DFT results

Formula & Symmetry & System & Theory & Result & experimental value \\
\hline
Fe4ZnB4 & Pmmn & - & DFT-r2SCAN & theoretical band gap 0.0 eV & - \\
CrB-type CaSi & Cmcm & -0.8% biaxial strain in the (001) plane & DFT-PBEsol & V/N 23 Å3/atom & unstrained CaSi (Cmcm): volume = 24.22 Å³/atom (diffraction) \\
Ti3B2 & P4/mbm & - & DFT-r2SCAN & formation energy -0.6 eV atom⁻¹ & - \\
CaMgCo2O6 & C2/c & - & DFT-r2SCAN & formation energy -1.9 eV atom⁻¹ & - \\